First-principles data

Calculations on a random solid solution of Y₅Ir₁.₅Rh₀.₅In₄ (Pbam) with r²SCAN yield a V/N of 24.1 Å^3/atom.
With r²SCAN, we obtain for Ag₇In₃ (C2/m) a V/N of 18.7 Å^3/atom.
In experiments on CsBi4Te6 (C2/m), the volume is 36.49 Å³/atom (293 K, diffraction). Calculations on CsBi4Te6 (C2/m) with RPBE (remark: it relaxed far from the starting structure) yield a V/N of 41.8 Å^3/atom.
With GAM, we obtain for TiNi2Ge (P63/mmc) a V/N of 13.1 Å^3/atom.
With r²SCAN, we obtain for Hf₈C₅ (R-3m) a V/N of 15.2 Å^3/atom.
Calculations on Bi₂Ir₂O₇ (bismuth iridate) (Fd-3m) with MS1 yield a V/N of 12.6 Å^3/atom.
Calculations on WMoGeSi₃ (P4/mmm) with vdW-DF-cx yield a V/N of 13.8 Å^3/atom.
With PBEsol, we obtain for HfZrCu2Ga2 (P-6m2) (+0.5% uniaxial strain along [0001]) a V/N of 15.9 Å^3/atom.
Calculations on Cu₅SnSi (P4/mmm) with r²SCAN yield a V/N of 13.9 Å^3/atom.
With r2SCAN+rVV10, we obtain for CsSmHgTe3 (Cmcm) a V/N of 37.3 Å^3/atom.
Calculations on Sr(SH)Br (P63mc) with r2SCAN+rVV10 yield a V/N of 25.9 Å^3/atom.
In the lab, BaB2O4 (R3c) shows a volume of 13.70 Å³/atom (153 K, diffraction). With r2SCAN+rVV10, we obtain for BaB2O4 (R-3) a V/N of 13.9 Å^3/atom.